Simulation summary

We ran r2SCAN with HSE06 band edges on Mg vacancy in Mg2GaPN4 (space group Pmn21) (in the growth that favours it most) and found that its energy of formation for net charge +4 with the electron chemical potential at the VBM is 4.30 eV, its energy of formation for net charge +3 with the electron chemical potential at the VBM is 4.66 eV, its energy of formation for net charge +2 with the electron chemical potential at the VBM is 5.01 eV, its energy of formation for net charge -1 with the electron chemical potential at the VBM is 6.01 eV and its energy of formation for net charge -2 with the electron chemical potential at the VBM is 7.92 eV. We ran r2SCAN+D3(BJ)-ATM on TaSc₂C₂ (space group C2/c) and found that its formation energy is -0.8 eV atom⁻¹. When langasite-type Zn₃La₃Ge₂SbO₁₄ is calculated with r2SCAN meta-GGA, the volume is 14 Å³/atom. As measured, Zn3La3Ge2SbO14 (C2) has a volume of 13.53 Å³/atom (diffraction). When InIr₈ (space group I4/mmm) is calculated with r2SCAN meta-GGA, the (ρλ)_max (worst transport axis) is 10.6 ×10⁻¹⁶ Ω m². When ZrTiAu4 (space group P4/mmm) is calculated with r2SCAN meta-GGA, the quadrupole asymmetry parameter for zirconium is 0.00, the highest nuclear quadrupole resonance frequency of zirconium is 0.272 MHz, the Vzz at the Ti nucleus is 1.08 ×10²¹ V/m² and the quadrupole asymmetry parameter for titanium is 0.00. We ran r2SCAN+rVV10 on U₂ZnRb₂S₆ (space group C2/m) and found that its volume is 29 Å³/atom. We ran r2SCAN meta-GGA on PtNi₂Ta (space group I-4m2) and found that its Vzz at the Ta nucleus is -6.15 ×10²¹ V/m², its quadrupole asymmetry parameter for tantalum is 0.00, its Ta quadrupolar coupling constant CQ (absolute value) is 472 MHz and its highest nuclear quadrupole resonance frequency of tantalum is 101 MHz. When FeCuCaGe₂ (space group I-4m2) (biaxially strained by -1.2% in the (001) plane) is calculated with optB88-vdW (remark: not the ground state), the net spin moment is 0.4 μ_B/atom. When a half-Heusler NiTbSb(110) slab (NiTbSb-terminated, with NiTbSb beneath, from the bulk band edges) is calculated with r2SCAN meta-GGA (remark: 4f levels left out), the surface electron affinity χ is 3.3 eV. When NbCsF₆ (space group R-3) is calculated with r2SCAN meta-GGA, the ratio of bulk to shear moduli (K/G) is 2.05, the P-wave velocity VP is 2.46 km s⁻¹, the vt is 1.34 km s⁻¹, the mean sound velocity vm is 1.49 km s⁻¹, the θ_Debye is 169 K and the κph,min is 0.41 W/mK. We ran r2SCAN+rVV10 on GeAs₂Se₄ (space group R-3m) and found that its formation energy is -0.1 eV atom⁻¹. We ran r2SCAN meta-GGA on ZrMgO₃ (space group R-3) and found that its ratio of bulk to shear moduli (K/G) is 2.02, its P-wave velocity VP is 7.43 km s⁻¹, its vt is 4.06 km s⁻¹, its mean sound velocity vm is 4.53 km s⁻¹, its θ_Debye is 595 K and its κph,min is 1.7 W/mK. When Cu at the Hf position (Cu_Hf) in amorphous aluminum-hafnium-oxygen (25 at.% Al, 12.5 at.% Hf and 62.5 at.% O) (mean of the individual site values) is calculated with HSE06 hybrid DFT (remark: this method missed its lab check; a learned potential made the glass), the vertical transition level (-3 → -2) relative to the valence band maximum is 2.39 eV and the EC − Et, vertical transition -3 → -2 is 3.34 eV. We ran r2SCAN+rVV10 on orthorhombic Ta₃S₂(010)/AlB2-type YSi₂(10-11) and found that its work of separation W_sep is 0.564 J/m^2, its minimum interfacial distance is 2.26 Å and its ΔΦ (Ta₃S₂ relative to YSi₂) is 0.850 eV. We ran r2SCAN meta-GGA on Nb12NiAl3 (space group Pmmm) and found that its magnetic polarization J is 0.019 T and its electron spin polarisation at εF is 4 %. We ran r2SCAN meta-GGA on AlRuZr (space group Cmcm) and found that its unscreened Drude plasma energy is 4.72 eV, its lowest of the three principal unscreened plasma energies is 3.86 eV, its lowest plasmon energy is 17.65 eV, its absorptance averaged over the solar spectrum in the opaque limit is 45 %, its daylight transmittance of a 10 nm film is 23 % and its spectral width of the hyperbolic regime is 0.00 eV. When TiN(001) on Nb2C(0001) (anti-CdI2 structure) is calculated with r2SCAN+rVV10, the work of separation W_sep is 3.05 J/m^2, the Wad (capped at 2γ_metal) is 3.05 J/m^2, the equilibrium contact angle is 45 ° and the interface spacing is 2.20 Å. When As₂Se₂S (space group C2/m) is calculated with r2SCAN+rVV10, the ΔE_hull is 39 meV atom⁻¹, the cohesive energy per atom is 3.03 eV atom⁻¹ and the mass density is 4.75 g/cc. We ran r2SCAN meta-GGA on ZnCaSrAsP (space group Cmc2₁) and found that its mh* (∥ a) is 0.41 m0, its hole effective mass along c is 0.54 m0 and its hole eff. mass (b direction) is 0.78 m0. When Mg3Y3PtCu2 (space group P-62m) is calculated with WC, the density of states within about 0.2 eV of the Fermi energy is 1.013 states/eV per atom. When Sc at the Zr position (Sc_Zr) in RbZr₂P₃O₁₂ (space group R-3c) (at the defect's most favorable μ limit) is calculated with r2SCAN with HSE06 band edges (remark: further charges may be stable), the energy of formation for net charge 0 with the electron chemical potential at the VBM is 1.55 eV and the energy of formation for net charge -1 with the electron chemical potential at the VBM is 3.08 eV. When Zn4Se2STe (space group Pm) is calculated with LDA (VWN) (remark: doubtful: it includes the strain energy of another functional's geometry), the Zn₄Se₃Te–Zn₄S₃Te mixing energy (Pmm2 endmembers as reference) is 2.571 meV atom⁻¹. We ran r2SCAN meta-GGA on Rh₄YBa (space group F-43m) and found that its average Bader volume per Ba atom is 20.9 Å^3, its average Bader volume per Y atom is 15.1 Å^3 and its average Bader volume per Rh atom is 19.1 Å^3. We ran r2SCAN meta-GGA on a neutral N vacancy in Li4ZnN2 (space group R-3m) (28-atom cell) and found that its mean outward relaxation of the nearest neighbours around the defect is 0.147 Å and its maximum atomic displacement in the host lattice is 0.328 Å.